Ag$_{3}$AuCd$_{2}$O$_{8}$ (space group P$\bar{1}$, No. 2), -3.6% equibiaxial strain in (010), other strain components zero
functional: HSE06
calculated E$_{gap}$: 2.2 eV

ScBiSe3 (space group P-1)
functional: r2SCAN
calculated E$_{gap}$: 1.5 eV

SrMg$_{2}$Te$_{3}$ (space group P$\bar{3}$m1, No. 164)
functional: HSE06
calculated E$_{gap}$: 1.8 eV

Mg$_{4}$IrCuSn$_{2}$ (space group P$\bar{6}$m2, No. 187)
functional: HSE06
calculated E$_{gap}$: 0.0 eV

AgIr$_{7}$ (space group P4/mmm, No. 123)
functional: HSE12s+SOC
calculated E$_{gap}$: 0.0 eV

ScNi2SiH (space group Cmcm)
functional: HSE06
calculated E$_{gap}$: 0.0 eV

Ca$_{2}$NbO$_{4}$ (space group Pbam, No. 55)
functional: r²SCANh
calculated E$_{gap}$: 1.6 eV

wurtz-stannite Cu$_{2}$MgSiSe$_{4}$
functional: HSE06
calculated E$_{gap}$: 2.1 eV

zinc silicon arsenide (ZnSiAs$_{2}$) (space group R3m, No. 160), at a pressure of 4.5 GPa
functional: PBEsol
calculated E$_{gap}$: 0.0 eV
expt.: ZnSiAs2 (I-42d) at ambient pressure: band gap = 1.74 eV

CrSnTe3 (space group P21/m)
functional: HSE06
calculated E$_{gap}$: 0.0 eV

CaGeI$_{4}$ (space group C2/m, No. 12)
functional: HSE06
calculated E$_{gap}$: 3.0 eV

CClN (space group P4/nmm)
functional: OFR2
calculated E$_{gap}$: 6.1 eV

Li₃Mn₂US₆ (space group C2/m, #12)
functional: HSE06
calculated E$_{gap}$: 2.0 eV

gold(I) fluoride (AuF) (space group I4$_{1}$/amd, No. 141)
functional: HSE06
calculated E$_{gap}$: 1.6 eV

ordered Cd$_{0.75}$Zn$_{0.25}$S (space group P$\bar{4}$3m, No. 215), at a pressure of 6 GPa
functional: HSE06
calculated E$_{gap}$: 2.4 eV

ZnInAlO$_{4}$ (space group Cmcm, No. 63)
functional: GW (G0W0 from r²SCAN)
calculated E$_{gap}$: 4.0 eV

Ta2VN3 (space group P-62c), on the lattice of Ta2NbN3
functional: PBEsol
calculated E$_{gap}$: 0.0 eV

YGa (space group Cmcm, No. 63)
functional: r2SCAN
calculated E$_{gap}$: 0.0 eV

LiCeEuSe$_{3}$ (space group Cmcm, No. 63)
functional: HSE06
calculated E$_{gap}$: 1.4 eV

RbKCsTiOF$_{5}$ (space group Imm2, No. 44)
functional: DD-r²SCANH+SOC
calculated E$_{gap}$: 9.3 eV

Ca2PbBiO6 (space group R3)
functional: LDA (VWN)
calculated E$_{gap}$: 0.0 eV

Hf$_{2}$MnIr (space group Fm$\bar{3}$m, No. 225)
functional: r2SCAN
calculated E$_{gap}$: 0.0 eV

C$_{4}$Cl$_{3}$CoO$_{4}$Ge (space group R3, No. 146), at a pressure of 0.5 GPa
functional: HSE06+D3(BJ)
calculated E$_{gap}$: 4.6 eV

RaSrBr$_{4}$ (space group R$\bar{3}$m, No. 166), +2% isotropic strain within the (0001) plane
functional: r2SCAN
calculated E$_{gap}$: 4.7 eV

KZn₂(BO₃)Cl₂ (space group No. 155)
functional: HSE06
calculated E$_{gap}$: 5.6 eV
expt.: optical gap = 6.39 eV (UV absorption)

GdAg$_{4}$Cu$_{4}$In$_{3}$Ga$_{4}$Se$_{16}$ (space group P$\bar{4}$, No. 81)
functional: HSE06
calculated E$_{gap}$: 1.2 eV

ordered Sn$_{0.25}$Si$_{0.25}$Ge$_{0.5}$ (space group Pmm2, No. 25)
functional: HSEsol
calculated E$_{gap}$: 0.2 eV

NiCu$_{2}$ (space group P$\bar{3}$m1, No. 164)
functional: BLYP+SOC
calculated E$_{gap}$: 0.0 eV

C$_{12}$H$_{16}$INO$_{2}$S (space group P2$_{1}$, No. 4)
functional: HSE06
calculated E$_{gap}$: 4.8 eV

CuGe$_{2}$P$_{3}$ (space group Imm2, No. 44)
functional: HSE06
calculated E$_{gap}$: 0.3 eV
expt.: CuGe2P3 (phase not stated): band gap = 0.9 eV (298 K)

Fe$_{4}$GaSb$_{12}$ (space group Im$\bar{3}$, No. 204)
functional: r2SCAN
calculated E$_{gap}$: 0.0 eV

TaFePt$_{2}$ (space group I4/mmm, No. 139), (100) face, 7.7 Å thin film
functional: HSE06
calculated E$_{gap}$: 0.0 eV